When ScBaGeH in #187 is calculated with B3LYP (remark: doubtful: the step to a band edge, which was taken from another method's bands, may not hold here), the calculated minimum direct band gap is 1.030 eV.
Experiment gives Ba2N (R-3m) a = 4.029, c = 22.425 Å (293 K). When Ba2N in R-3m is calculated with PBEsol, the a-axis length is 3.928 Å, the lattice parameter c is 22.44 Å, the ρ_calc is 4.797 g/cm3, the avg. NN distance r_NN is 2.706 Å, the smallest first-neighbour distance of barium is 2.706 Å and the d_max from Ba to its first coordination shell is 2.706 Å.
When GaScN2 in #156 is calculated with HSE06, the calculated band gap is 3.5 eV.
When SrHBr(100) surface in #129 (d_slab = 8.4 Å) is calculated with r²SCAN, the surface ionization energy is 5.6 eV.
We ran PBE on Bi2TeO6 in #64 and found that its ρ_calc is 8.45 g/cm3 and its cohesion energy is 4.02 eV atom⁻¹.
When AlBNAs in #160 (at p = 2 GPa) is calculated with PBEsol, the atomic volume is 12 Å³ per atom.
Experimentally, unstrained ZnTe (F-43m) has an electron mass of 0.12 m_e (average weighted mass). When ZnTe (biaxially strained by -1% in the (001) plane) is calculated with LDA, the effective mass of electrons is 0.09 m₀.
We ran PBE+U on FeMgLiF6 in #102 and found that its maximum local magnetic moment is 4.04 μB, its μ_0M_s is 0.00 T and its E(lowest non-FM order) − E(FM) is -1 meV per magnetic atom.
We ran r²SCAN on K substituting for Na in NaLuS2 in R-3m (1 in 7) and found that its substitution energy is 0.1 eV.
We ran r2SCAN+U on VO2F in #145 and found that its magnetic moment is 0.0 Bohr magnetons per atom.
Measurements on CuTe (Pmmn) find a volume of 21.37 Å³/atom (diffraction). When CuTe in P4/nmm is calculated with r2SCAN+rVV10, the atomic volume is 23 Å³ per atom.
When TaThLaO6 in #5 is calculated with r²SCAN, the enthalpy of formation is -3.7 eV atom⁻¹.
We ran r2SCAN, for the best-conducting or the mean polarisation on Al2Pt2Sr in #129 and found that its lowest plasmon energy ħω_p (highest-conductivity or averaged polarization) is 12.09 eV.
When ThB12 in #225 is calculated with r²SCAN, the ρ_calc is 5.48 g/cm3, the ΔE vs. competing phases is 27 meV/atom, the cohesion energy is 6.43 eV atom⁻¹ and the electronic density of states at the Fermi level N(E_F) is 0.12 per eV per atom.
We ran r²SCAN on AuAgCs3I5 in #9 and found that its enthalpy of formation is -1.1 eV atom⁻¹.
We ran r2SCAN+rVV10 on PdScAs in #186 and found that its magnetic moment is 0.0 Bohr magnetons per atom.
When ScLiF4 in #13 is calculated with r²SCAN, the calculated band gap is 7.3 eV.
We ran r²SCAN on Pb2Hf3C2 in #166 (NM calculation) and found that its rigidity modulus is 41 GPa and its elastic modulus is 106 GPa.
When Cr2SrO4 in #59 is calculated with r2SCAN+rVV10, the ρ_calc is 4.91 g/cm3 and the cohesion energy is 5.70 eV atom⁻¹.
When LiLaC2N4 in #11 is calculated with r²SCAN, the ρ_calc is 3.67 g/cm3, the ΔE vs. competing phases is -4 meV/atom and the cohesion energy is 5.86 eV atom⁻¹.
We ran HSE06 on Li3Bi in Pm-3n and found that its calculated smallest direct gap is 0.76 eV.
When Na2ICl3 in #194 is calculated with r²SCAN, the enthalpy of formation is -1.4 eV atom⁻¹.
We ran PBEsol on In2BPAs2 in I-4m2 and found that its elastic stiffness constant C44 is 45.71 GPa, its Poisson's ratio ν_H in the Hill approximation is 0.301, its empirical-model Hv is 5.176 GPa, its longitudinal wave speed c_L in a polycrystal is 4.756 km s⁻¹, its aggregate shear-wave velocity V_S is 2.535 km s⁻¹ and its θ_D^el is 301.6 K.
When KInC2N4 in #12 is calculated with HSE06, the calculated smallest direct gap is 3.85 eV.